First-principles data

| compound | space group | case | measured | method | remark | result |
|---|---|---|---|---|---|---|
| Sr6Al7O16F | I-42d | F on O's site, site 16e at 0.07 0.19 0.31, in the growth that favours it most | - | r²SCAN with HSE06 band edges | - | formation energy E_f of the defect with charge +1 for a Fermi level at the top of the valence band -3.31 eV; formation energy E_f of the defect with charge 0 for a Fermi level at the top of the valence band 1.86 eV; formation energy E_f of the defect with charge -1 for a Fermi level at the top of the valence band 6.46 eV |
| Sr2Bi2O5 | Pnma | - | - | rVV10 | - | volume per atom 19.3 A^3/atom |
| SrCa2ZnSe4 | Cmcm | - | - | r²SCAN and r²SCAN+rVV10 | has imaginary modes | electronic contribution to the dielectric constant 5.37; n 2.32; birefringence 0.040; optical reflectivity at photon energies below E_g 0.158; electronic dipole polarizability 29.4 Å³ per formula unit; highest polar LO phonon frequency 267 1/cm |
| KCaAt3 | Cmcm | - | - | r²SCAN+rVV10 | - | V_zz at the K nucleus 0.42 ×10²¹ V/m²; asymmetry parameter of the electric field gradient at K 0.11; absolute value of eQV_zz/h at the potassium nucleus 0.607 MHz; max. NQR freq. (K) 0.304 MHz; V_zz at the Ca nucleus 0.28 ×10²¹ V/m²; asymmetry parameter of the electric field gradient at Ca 0.42 |
| YFeF6 | Fm-3m | - | - | r²SCAN+U | has imaginary modes; without LO-TO splitting | ω_max(Γ) 635 1/cm |
| BaCa2Ag3 | P4/mmm | - | - | r2SCAN meta-GGA | - | V_zz at the Ba nucleus -8.93 ×10²¹ V/m²; asymmetry parameter of the electric field gradient at Ba 0.00; absolute value of eQV_zz/h at the barium nucleus 50.9 MHz; max. NQR freq. (Ba) 25.5 MHz; V_zz at the Ca nucleus 1.68 ×10²¹ V/m²; asymmetry parameter of the electric field gradient at Ca 0.00 |
| K2CuFe2(SH)S3 | Aem2 | - | - | a test of r²SCAN's magnetic order (no splitting calculated) | - | average altermagnetic spin splitting (HSE06) 0.000 eV |
| ScPt2Zn2 | P2_1/m | - | - | r2SCAN meta-GGA | - | V_zz at the Sc nucleus 1.15 ×10²¹ V/m²; asymmetry parameter of the electric field gradient at Sc 0.63; absolute value of eQV_zz/h at the scandium nucleus 6.13 MHz; max. NQR freq. (Sc) 1.26 MHz |
| film of tetragonal Sn (100) on hexagonal NdGa2 (10-11) | - | - | - | r²SCAN+rVV10 | - | work of separation W_sep 1.51 J m⁻²; shortest distance across the interface 2.76 angstrom; Φ(Sn) − Φ(NdGa2) 0.132 eV |
| Cs2Li2BaBr6 | C2/m | - | - | r²SCAN with spin–orbit coupling | - | valence-band spin splitting Δ_v 0.00 meV; linear spin-splitting coefficient for holes 0.00 eV Å; SOC-induced conduction-band spin splitting 0.00 meV; spin-splitting parameter α of the conduction band 0.00 eV Å |
| NiIrB | Fdd2 | - | - | r²SCAN with spin–orbit coupling | - | magnetocrystalline anisotropy constant 0.17 MJ/m³; magneto-crystalline anisotropy energy E_MCA 0.035 meV per magnetic atom; magnetic polarization J (spin only) 0.13 T |
| CaLuCo2C2 | P-4m2 | - | - | r2SCAN meta-GGA | - | compression modulus 112 GPa |
| high-temperature La2WO6 | - | tungsten on the lanthanum site (WLa), 4b (0.16, 0.01, 0.51) | - | HSE06 hybrid DFT | further charges may be stable | trap level E_t − E_v (3+/2+) 3.15 eV; trap depth E_c − E_t (3+/2+) 1.19 eV |
| ZrRh2 | P63/mmc | on the lattice of NbRh2 | - | DFT-LDA | - | near-Fermi-level density of states (DOS, window half-width ≈ 0.2 eV) 0.478 states/eV per atom |
| Hf3Mn2Ga | P4/mmm | - | - | r2SCAN meta-GGA | - | magnetic moment per atom 0.00 μB per atom |
| interface between CoGa and InGaP2 (001) | - | - | - | r2SCAN meta-GGA | - | energy per unit interface area 0.75 J m⁻² |
| SrPtAuIn | R3m | - | - | r2SCAN meta-GGA | - | absorption cross section per unit volume of a small sphere in water from 400 to 700 nm 30 μm²/μm³; absorption cross section per unit volume of a small sphere in water from 700 to 1350 nm 5.9 μm²/μm³ |
| InAlCl6 | C2 | isolated sheet, layer count 1 | - | r²SCAN+rVV10 | - | surface electron affinity χ 3.68 eV |
| RbAcVS4 | P2_1/m | - | - | r²SCAN+rVV10 shifted to the HSE06 gap | - | long-wavelength limit of the optical refractive index n_∞ 2.22; electronic contribution to the dielectric constant 4.95; refractive index at 589 nm 2.52; birefringence in the long-wavelength limit 0.241; birefringence value (Δn) at λ = 589 nm 0.870; E_onset (direct absorption, α = 1/μm) 1.99 eV |
| YMgAlSe4 | Imma | magnesium-site lithium (LiMg) | - | DD-RSH-CAM | further charges may be stable | trap level E_t − E_v (0/−) 0.45 eV; trap depth E_c − E_t (0/−) 1.30 eV |
| Zr2CBi2 | R-3m | - | - | r²SCAN+rVV10 | - | width of the hyperbolic frequency range 0.46 eV; mean imaginary dielectric constant ε₂ due to interband transitions at wavelengths of 800 to 2500 nm 19 |
| CaRh3GaGe | P-6m2 | neutral vacant calcium site (VCa), 36-atom supercell | - | HSE06 hybrid DFT | - | near-Fermi-level density of states (DOS, window half-width ≈ 0.4 eV) 0.378 states/eV per atom |
| PbFCl-type praseodymium oxychloride | P4/nmm | - | - | r2SCAN meta-GGA | - | square root of the per-axis mean-square displacement (MSD) of Pr at 298 K 0.073 angstrom; square root of the per-axis mean-square displacement (MSD) of O at 298 K 0.081 angstrom; square root of the per-axis mean-square displacement (MSD) of Cl at 298 K 0.108 angstrom |
| SrCrCuAs2 | I-4m2 | - | - | r²SCAN with spin–orbit coupling | - | magnetocrystalline anisotropy constant 0.12 MJ/m³; magneto-crystalline anisotropy energy E_MCA 0.079 meV per magnetic atom; magnetic anisotropy field H_K 0.91 T; hardness parameter κ 1.16; upper limit of the energy product 23 kJ/m³; magnetic polarization J (spin only) 0.34 T |
| GaSiO3 | P-31m | - | - | PBEsol+D3(BJ) | - | direction-averaged hole mass m_h (harmonic mean) 1.064 m_0 |
| AgGaP2Se6 | P-31c | ε_biax = -0.5% in the (0001) plane | - | rev-vdW-DF2 | - | E_strained − E_unstrained 0.473 meV/atom; mean in-plane stress σ_∥ (positive = tensile) -0.584 GPa |
| CsAlSi | P-6m2 | with the lattice vectors of RbAlSi | - | AM05 | doubtful: the gap is so narrow that the bands may be crossed or inverted | calculated bandgap 0.07 eV |
| FeB-type LaCu | - | - | - | r2SCAN meta-GGA | - | superconducting gap Δ 0.056 meV; λ_L 97 nm; ξ 830 nm; γ (with electron-phonon mass enhancement) 3.7 mJ/(K² mol of formula units); electronic density of states N(E_F) for both spin directions 0.54 per eV per atom; plasma frequency ω_p 2.4 eV |
| alpha-PdSn2 | - | - | a = 6.492, c = 24.363 Å (tetragonal, powder XRD) | B3LYP | - | lattice parameter along the a axis 6.683 angstrom; length of lattice vector c 24.881 angstrom |
| YIn(PO4)2 | I-4m2 | T/K = 300 | - | r2SCAN meta-GGA | - | lattice thermal conductivity along the a axis within a single 100 nm grain 4.7 W m-1 K-1; lattice thermal conductivity along the b axis within a single 100 nm grain 4.7 W m-1 K-1; single-grain lattice thermal conductivity κ_l (c axis, 100 nm grain) 6.0 W m-1 K-1 |
| Sr3ScV2O9 | P-3m1 | - | - | r²SCAN+U | - | magnetic moment per atom 0.07 μB per atom |
| β-bismuth ferrite | - | - | BiFeO3 (R3c): ordered moment = 3.9 μB (for Fe, give or take 0.2, including the spin that spreads onto neighbouring oxygen, at 5 K, by inelastic neutron scattering, on a single crystal) | HSE06 hybrid DFT | not the ground state | largest single-site spin moment (m_max) 4.155 Bohr magnetons |